W₆AlSi (Pm-3) by DFT (r2SCAN) -> volume per atom 15.1 Å³/atom
Nb4As3 (Cmcm) by DFT (r2SCAN) -> volume per atom 17.5 Å³/atom [experiment: volume = 17.33 Å³/atom (diffraction)]
AgInSnO₄ (I-4) by DFT (PBEsol) -> volume per atom 18.0 Å³/atom
Ta4W (I4/m) by r2SCAN+SOC -> volume per atom 17.6 Å³/atom
YRhSi (P4/nmm) by DFT-LDA -> volume per atom 17.9 Å³/atom
FeInZrS₃ (Cmcm) by DFT (r2SCAN) -> volume per atom 21.4 Å³/atom
CsAg₂AtCl₂ (P2₁/m) by r2SCAN+rVV10 -> volume per atom 31.8 Å³/atom
HfAuGa (F-43m) by PET-OMAD-S (machine-learned potential) -> volume per atom 19.8 Å³/atom
Cu₂O₃ (Fdd2) by DFT (PBEsol) -> volume per atom 9.7 Å³/atom
V₂CuAl (P4/mmm) by DFT (r2SCAN) -> volume per atom 13.5 Å³/atom
In2Se3 (P21/c) by r2SCAN+rVV10 -> volume per atom 26.4 Å³/atom [experiment: In2Se3 (R-3m): volume = 27.85 Å³/atom (diffraction)]
Cs2SeI4 (I4/mmm) by DFT (PBEsol) -> volume per atom 49.4 Å³/atom
Zr₂TiIn₂ (C2/m) by DFT (r2SCAN) -> volume per atom 21.5 Å³/atom
GeNb₂O₆ (Cc) by DFT (r2SCAN) -> volume per atom 12.7 Å³/atom
Ir₂AuB₂ (I4/mmm) by DFT (r2SCAN) -> volume per atom 12.2 Å³/atom
Y2CoTi2N5 (R-3m) by DFT (r2SCAN) -> volume per atom 12.4 Å³/atom
CoGa3 (P42/mnm) by hybrid DFT (HSE06) -> volume per atom 15.3 Å³/atom [experiment: volume = 15.33 Å³/atom (diffraction)]
Mg₃TeS₂ (Cmc2₁) by PET-OMat-S (machine-learned potential) -> volume per atom 26.3 Å³/atom
Zr2Te3 (R-3c) by r2SCAN+rVV10 -> volume per atom 29.4 Å³/atom
Cd₄STe₃ (I-42m) by DFT (r2SCAN) -> volume per atom 32.5 Å³/atom
MnCoPdAl (F-43m) by DFT (r2SCAN) -> volume per atom 13.2 Å³/atom
LaNi₄Pd₈ (I4/mmm) by DFT (r2SCAN) -> volume per atom 15.0 Å³/atom
BaCu₂As₂ (P4/mmm) by DFT (r2SCAN) -> volume per atom 20.9 Å³/atom
NbCuSi (P4/nmm), without spin polarization by r2SCAN+rVV10 -> volume per atom 13.8 Å³/atom
SrCa₃Mg₈ (R3m) by DFT (r2SCAN) -> volume per atom 29.1 Å³/atom
C₇H₅ClN₄O (P2₁/c) by r2SCAN+rVV10 -> volume per atom 10.9 Å³/atom
Ca₅Mg₄N₆ (C2/m) by DFT (r2SCAN) -> volume per atom 14.3 Å³/atom
Ti4FeCo5 (P4/mmm) by DFT (r2SCAN) -> volume per atom 13.0 Å³/atom
InCdBiBr4Cl2 (C2) by DFT (r2SCAN) -> volume per atom 34.8 Å³/atom
β-MnO₂ (P4₂/mnm) by r2SCAN+U -> volume per atom 9.2 Å³/atom [experiment: volume = 9.26 Å³/atom (diffraction)]
Hf₃RuN (Cmcm) by DFT (r2SCAN) -> volume per atom 16.2 Å³/atom
Cu₂SiTe₂S (Cm) by WC -> volume per atom 22.9 Å³/atom